Calculated properties

Compound, Symmetry, System, Method, Result, experiment
Ag₂ZnSnCl₆, "R3, #146", -, DFT (r2SCAN), ΔE_hull 53 meV atom⁻¹; cohesive energy 2.79 eV per atom; D_calc 4.20 g/cm³; formation energy per atom including spin-orbit coupling -0.955 eV per atom, -
CaScAg₂, "P4/mmm, #123", -, DFT (r2SCAN), interband part of Im ε(ω) at a photon energy of 0.5 eV 68; interband part of Im ε(ω) at a photon energy of 0.75 eV 31; interband part of Im ε(ω) at a photon energy of 1 eV 10; interband part of Im ε(ω) at a photon energy of 1.25 eV 9.8; interband part of Im ε(ω) at a photon energy of 1.5 eV 8.7; interband part of Im ε(ω) at a photon energy of 2 eV 9.0, -
FeIn₂PuO₈, "Cmmm, #65", temperature: 300 K, r2SCAN+U, cubic-to-harmonic force ratio in percent at classical thermal displacements 14; percentage of the inverse lifetime of heat-carrying phonons due to four-phonon collisions 13; off-diagonal contribution to lattice thermal conductivity in percent 8, -
Ba2FeAuN, P4/mmm, -, r2SCAN+rVV10, enthalpy of formation -0.55 eV per atom, -
CdPo, F-43m, -, DFT (r2SCAN), volume per atom 38.5 Å3/atom, volume = 37.01 Å³/atom (diffraction)
NaTlMg₂Cl₈, "P2/m, #10", -, DFT (r2SCAN), shortest Mg–Cl bond length 2.47 Å; shortest Tl–Cl bond length 2.57 Å; shortest Na–Cl bond length 2.67 Å, -
Na₂BaPbSb₂, "Pmc2₁, #26", -, r2SCAN+rVV10, shortest Pb–Sb bond length 3.05 Å; shortest Na–Sb bond length 3.10 Å; shortest Ba–Sb bond length 3.52 Å, -
ZrCl3, C2/m, at 300 K, r2SCAN+rVV10, median heat-carrier speed in the least thermally conductive direction 1.2 km s⁻¹; median lifetime of phonons carrying heat along the worst-conducting direction 10 ps, -